DFT results

PbMgO3 (R-3) by r2SCAN -> crystal density 7.61 g/cm³, energy relative to competing phases 20 meV/atom, crystal binding energy relative to isolated atoms 4.38 eV atom⁻¹
KGeSiH (P63mc) by r²SCAN with independent particles and r²SCAN's gap -> ε_∞ (IPA) 8.12, variation of the optical absorption onset with polarisation 0.46 eV
YTl (R-3m) by PBEsol -> bulk modulus B 64 GPa
ZrNbC (R3m) by SevenNet-l3i5 (machine-learned potential) -> frequency of the lowest Γ-point optical mode (negative values denote imaginary frequencies) 151.5 cm⁻¹
lithium magnesium phosphate (I-4) by r2SCAN -> V/N 12.0 Å3/atom [expt.: LiMgPO4 (Pnma): volume = 10.05 Å³/atom (diffraction)]
Pb2TiSnO6 (Pmm2), +0.5% (001) biaxial strain by B3LYP -> calculated band gap 3.48 eV
RbInBr2 (R-3m) by r²SCAN+rVV10 -> crystal density 3.95 g/cm³, energy relative to competing phases 61 meV/atom, crystal binding energy relative to isolated atoms 2.92 eV atom⁻¹
NaZr2Te3 (R3m) by PET-OMAD, harmonic (on a structure that the potential relaxed and DFT didn't) -> lowest Γ-point optical phonon frequency from a machine-learned potential (negative if imaginary) 67 cm⁻¹, MLIP highest zone-center phonon frequency without the non-analytical correction 228 cm⁻¹, minimum phonon frequency over cell-doubling q-points with a machine-learned interatomic potential (negative values denote imaginary frequencies) 23 cm⁻¹, largest imaginary phonon frequency from a machine-learning potential (given as negative, 0 if none) 0 cm⁻¹, phonon ω_max (MLIP) 228 cm⁻¹, ⟨ω_ph⟩ (ML potential) 137 cm⁻¹
TiAl2, (001) film, about 12 Å thick by r2SCAN -> N(E) within ~0.2 eV of E_F 0.417 states/eV per atom
rubidium calcium chloride (R-3) by DD-r²SCANH with spin-orbit coupling -> calculated band gap 9.02 eV
Sc4Ru3Cl2 (I4/mmm) by r²SCAN+rVV10, from the Fermi surface -> average plasma frequency 3.05 eV
HfWSi (P-62m) by r2SCAN -> magnetic moment 0.00 μB/atom